DFT results

- Cr4O(PO4)2 in P21/c: r2SCAN+U computed band gap 1.7 eV
- La<sub>4</sub>SiTeSe<sub>2</sub> in P2/m: HSE06 computed band gap 0.0 eV
- Sr<sub>2</sub>Pd<sub>3</sub>CuBi<sub>4</sub> in P-4m2, ε_[100] = -1.6%, uniaxial: TM computed band gap 0.0 eV
- C<sub>4</sub>Cl<sub>3</sub>CoO<sub>4</sub>Si in R3, ε_[11-20] = -1.5%, uniaxial: HSE06+D3 computed band gap 5.4 eV
- AcAlO<sub>3</sub> in Pm-3m: HSE06 computed band gap 5.6 eV
- LaYIn<sub>2</sub>O<sub>6</sub> in Pmn2<sub>1</sub>: DD-r2SCANH computed band gap 5.2 eV
- CsCl-type titanium aluminide: AM05 computed band gap 0.0 eV [experiment: TiAl (P4/mmm): band gap 0 eV (metallic, no gap)]
- BaPbSn<sub>2</sub>O<sub>6</sub> in Amm2, under biaxial strain of -0.5% in the (001) plane: r2SCAN computed band gap 1.9 eV
- calcium telluride (CaTe) in F-43m: WC computed band gap 2.9 eV [experiment: CaTe (Fm-3m): optical gap 4.1 eV]
- Cd<sub>6</sub>SeTe<sub>3</sub>S<sub>2</sub> in C2: PBEsol computed band gap 0.0 eV
- barium metaniobate (BaNb<sub>2</sub>O<sub>6</sub>) in Pbam: HSE06 computed band gap 4.1 eV [experiment: BaNb2O6 (C2221): band gap 3.84 eV (powder, diffuse reflectance)]
- K<sub>2</sub>(HF)<sub>4</sub>(HF<sub>2</sub>)F in P2<sub>1</sub>/c: HSE06 computed band gap 9.6 eV
- K2NiF4-type strontium orthotitanate: HSE06 computed band gap 3.5 eV [experiment: band gap 3.5 eV (powder, UV-Vis against BaSO4)]
- Zn6S5O in Pm: r2SCAN+D4 computed band gap 1.4 eV
- C6H6AgN3O5 in #2: HSE06 computed band gap 3.1 eV
- CaEuBr<sub>4</sub> in P2/m: r2SCAN+rVV10 computed band gap 1.2 eV
- CdB2O4 in I4/m, -2.4% uniaxial strain along [001]: HSE06 computed band gap 4.3 eV
- Ti<sub>2</sub>GaGe<sub>3</sub> in Amm2, under biaxial strain of +1.6% in the (001) plane: PBEsol computed band gap 0.0 eV
- La<sub>2</sub>Pd<sub>3</sub>CuGa<sub>4</sub> in P-4m2, ε_[100] = -2.4%, uniaxial: r2SCAN computed band gap 0.0 eV
- AuCrO<sub>2</sub> in P6<sub>3</sub>/mmc: LDA+U (remark: not the ground state) computed band gap 1.0 eV
- CsAlS<sub>2</sub> in C2/c, ε_[010] = -1.5%, uniaxial: evGW0@r2SCAN computed band gap 5.7 eV
- Ti3MoCu2 in P4/mmm: HSE06 computed band gap 0.0 eV
- LuCuSi in P63/mmc: HSE12s+SOC computed band gap 0.0 eV
- LiCeCu<sub>2</sub>P<sub>2</sub>, (11-20)-oriented slab, approximately 8 Å thick: BEEF-vdW computed band gap 0.0 eV